Simulation summary

Compound; Symmetry; System; Functional; Remark; Result; observed
orthorhombic FeAsS; Pmn2_1; -; DFT (r2SCAN); -; "number of electrons in occupied 3p states per S atom 4.4; sulfur 3p band centre (filled states only, Fermi level at zero) -4.98 eV"; -
YLuNb2O8; C2; -; MACE-MPA-0 (machine-learned potential); -; average volume per atom 12.5 Å³/atom; -
CsCl-type NdZn(110) on top of cubic InAs(110); -; -; r2SCAN+rVV10; -; "shortest interatomic distance across the interface 2.73 Å; interfacial dipole shift -0.84 eV"; -
cubic ScY3O6; Ia-3; Y_i diffusion, ion charge: 3, path: the easiest; HSE06 on a learned potential's paths; -; migration barrier 1.48 eV; -
cubic InAs(110)/chalcopyrite CuAlTe2(110) interface, fit 3; -; -; r2SCAN+rVV10 with dielectric-dependent hybrid r2SCAN band edges; this method missed its lab check; "ΔEv (InAs relative to CuAlTe2) 0.10 eV; ΔEc (InAs relative to CuAlTe2) -1.85 eV"; -
triclinic SrAs2SeS3; P1; -; PET-OMAD-S (machine-learned potential); -; heat of formation -0.67 eV atom⁻¹; -
low cristobalite (SiO2); -; -; GW (G₀W₀@r2SCAN); -; calculated E_gap 9.59 eV; SiO2 (amorphous, fused silica): band gap = 9.0 eV (298 K)
trigonal Ti2Al2BaO8; P-3; -; DFT (r2SCAN); -; "second-order elastic constant C13 52.78 GPa; second-order elastic constant C33 101.9 GPa; second-order elastic constant C44 24.40 GPa; VRH Poisson's ratio 0.334; polycrystalline longitudinal sound velocity 5.998 km s⁻¹; shear sound speed (polycrystalline) 2.995 km s⁻¹"; -
Ca2RhPdP2; Pmc21; -; DFT (r2SCAN); -; "real part ε1 of the complex permittivity for 633 nm light 3.3; ε″(633 nm) 15"; -
orthorhombic CoLa2BaO5; Immm; -; r2SCAN+U; -; magnetization M 0.00 μB per atom; -
tetragonal ordered ScTiGe0.5Si0.5; P4mm; -; DFT (r2SCAN); -; "partial DOS of Sc 3d states at EF per eV and Sc atom 0.59; partial DOS of Ti 3d states at EF per eV and Ti atom 0.56; partial DOS of Ge 4s states at EF per eV and Ge atom 0.003; partial DOS of Ge 4p states at EF per eV and Ge atom 0.070; partial DOS of Si 3p states at EF per eV and Si atom 0.069"; -
monoclinic Ag2Pd2Mg; C2/m; -; DFT (r2SCAN); -; "number of electrons in occupied 4d states per Pd atom 9.6; palladium 4d band centre (filled states only, Fermi level at zero) -2.44 eV; number of electrons in occupied 4d states per Ag atom 9.9; silver 4d band centre (filled states only, Fermi level at zero) -4.87 eV"; -
Ru; Fm-3m; -1% biaxial strain in the (111) plane; rSCAN; -; average volume per atom 13.4 Å³/atom; unstrained Ru (P63/mmc): volume = 13.57 Å³/atom (diffraction)
cubic PdRhSr2Ba6; Fm-3m; -; DFT (r2SCAN); -; palladium electric field gradient (Vzz) 0.00 ×10²¹ V/m²; -
hexagonal Ni3Ti3Ge2Si; P-62m; -; DFT (r2SCAN); -; "site-projected magnetic moment of Ti 0.04 μB; site-projected magnetic moment of Ni 0.05 μB"; -
CdLu2S4 thiospinel; -; -; DFT (r2SCAN); -; S 3p-band center vs. VBM (occupied states) -1.93 eV; -
orthorhombic Co4Ir2V3Ta; Cmmm; -; DFT (PBEsol); doubtful: the cells may differ in a second way, such as a distortion that only some of them made, so their differences needn't come from the stated change; E − E(Amm2 ordering) -24.71 meV/atom; -
rhombohedral VAlMg2O6; R3; -; DFT (r2SCAN); -; "maximum longitudinal piezoelectric stress coefficient 3.81 C/m2; maximum longitudinal piezoelectric strain constant 28.4 pC/N; maximum shear piezoelectric coefficient d 54.1 pC/N; abs(dh) 14.2 pC/N; maximum longitudinal piezoelectric voltage coefficient 96.3 mV m/N; highest thickness coupling coefficient k_t² 25.0 %"; -
monoclinic SrLiCsBr4; P2_1/m; -; hybrid DFT (HSE06); -; "calculated smallest valence-to-conduction band separation at the same k-point 5.43 eV; calculated band gap including spin-orbit coupling 5.35 eV"; -
GaGeTe; R-3m; -; r2SCAN+rVV10; -; "shear modulus of elasticity 23 GPa; modulus of elasticity 56 GPa"; -
trigonal PuRhSrO6; P-31c; -; r2SCAN shifted to the HSE06 gap; -; "calculated E_onset − Eg 0.10 eV; photon energy at which the direct absorption coefficient reaches 10 μm⁻¹ 1.93 eV; coefficient of direct absorption for 589 nm light 17 per μm; theoretical maximum power conversion efficiency of a 0.5 μm thick solar cell from direct absorption 23.2 %"; -
Bi3SbS6; P21/m; -; r2SCAN+rVV10; -; "number of electrons in occupied 3p states per S atom 4.6; S 3p-band center vs. VBM (occupied states) -2.33 eV"; -
tetragonal ordered Mg0.8Zn0.2O; I4/m; -; DFT (PBEsol); -; average volume per atom 9.4 Å³/atom; -
monoclinic V3TlO8; P2_1/m; -; DFT (r2SCAN); -; "shear modulus of elasticity 15.0 GPa; modulus of elasticity 38.8 GPa; negative ratio of transverse to axial strain 0.30; ρ_calc 4.92 g/cm³; incompressibility K 27.7 GPa; A^U 10"; -
MnCr2VO6; P1; -; r2SCAN+U; -; "bulk modulus divided by modulus of rigidity 2.21; longitudinal sound velocity 8.08 km s⁻¹; transverse acoustic velocity 4.29 km s⁻¹; average speed of sound 4.79 km s⁻¹; Debye temperature (ΘD) 660 K; lower limit of lattice thermal conductivity 2.0 W/m-K"; -
hexagonal Cu4NiP2; P6_3cm; -; r2SCAN+rVV10; -; average volume per atom 11.8 Å³/atom; -
monoclinic In2Co2Pd3; C2/m; -3% biaxial strain parallel to (100); PBEsol+SOC; -; calculated E_gap 0.00 eV; -
CaEuU2O8; R-3m; -; hybrid DFT (HSE06); -; calculated E_gap 0.00 eV; -
B2 TlCl; -; -; r2SCAN+rVV10; -; bulk modulus 32 GPa; bulk modulus = 23.5 GPa
orthorhombic Co4W2NbZrTa4; Amm2; -0.75% biaxial strain parallel to (001); DFT (PBEsol); -; average volume per atom 14.9 Å³/atom; -
monoclinic Sn3Ba2O8; C2/m; F_O center, most favourable growth environment for this defect, position 4i, (x, y, z) = (0.4, 0, 0.52); r2SCAN with HSE06 band edges; -; "formation energy at the VBM for charge state +1 -2.16 eV; formation energy at the VBM for charge state -1 4.91 eV"; -
GaN(10-10) covered by WRh3; -; -; DFT (r2SCAN); -; interfacial energy γ 2.14 J m⁻²; -